{"formula": "C14 Laves phase NbCo2", "xc": "r²SCAN", "enthalpy of formation [eV atom⁻¹]": -0.1, "lab value": "NbCo2 (Fd-3m): formation enthalpy -13.7 kcal/mol (298 K)"}
{"formula": "orthorhombic Ta2Nb3VGe4", "sg": "#38", "xc": "PET-OMAD-S (machine-learned potential)", "enthalpy of formation [eV atom⁻¹]": -0.4}
{"formula": "tetragonal Sc2CoGa", "sg": "#123", "xc": "r²SCAN", "enthalpy of formation [eV atom⁻¹]": -0.5}
{"formula": "tetragonal LaAuSi3", "sg": "#107", "xc": "r²SCAN", "enthalpy of formation [eV atom⁻¹]": -0.5}
{"formula": "trigonal CsBiSnCl6", "sg": "#149", "xc": "r2SCAN+rVV10", "enthalpy of formation [eV atom⁻¹]": -1.5}
{"formula": "tetragonal PdAu6Ga", "sg": "#139", "xc": "OFR2", "enthalpy of formation [eV atom⁻¹]": -0.1}
{"formula": "TlBa2IrTa2O9", "sg": "P-3m1", "xc": "r²SCAN", "enthalpy of formation [eV atom⁻¹]": -2.6}
{"formula": "CuAlTe2", "sg": "I-42d", "xc": "SOGGA", "enthalpy of formation [eV atom⁻¹]": -0.2}
{"formula": "Pb2Si11C", "sg": "Imm2", "xc": "PBEsol", "enthalpy of formation [eV atom⁻¹]": 0.3}
{"formula": "Ba2Zn5Sn", "sg": "Cmcm", "xc": "r²SCAN", "enthalpy of formation [eV atom⁻¹]": -0.3}
{"formula": "tetragonal Mg2Ir3PtSi4", "sg": "#115", "xc": "r²SCAN", "enthalpy of formation [eV atom⁻¹]": -0.7}
{"formula": "tetragonal PtPdSn4", "sg": "#123", "xc": "r²SCAN", "enthalpy of formation [eV atom⁻¹]": -0.4}
{"formula": "YZnPO", "sg": "R-3m", "xc": "MACE-MPA-0 (machine-learned potential)", "enthalpy of formation [eV atom⁻¹]": -1.9}
{"formula": "2H-tantalum disulphide", "xc": "rSCAN", "remark": "doubtful: it includes the strain energy of another functional's geometry", "enthalpy of formation [eV atom⁻¹]": -1.2, "lab value": "formation enthalpy -354 kJ/mol (powder, Kubaschewski's thermochemical tables)"}
{"formula": "monoclinic TiCo2NiSi4", "sg": "#6", "xc": "PBEsol", "enthalpy of formation [eV atom⁻¹]": -0.5}
{"formula": "rhombohedral Zn2SeS", "sg": "#160", "xc": "r²SCAN", "enthalpy of formation [eV atom⁻¹]": -0.9}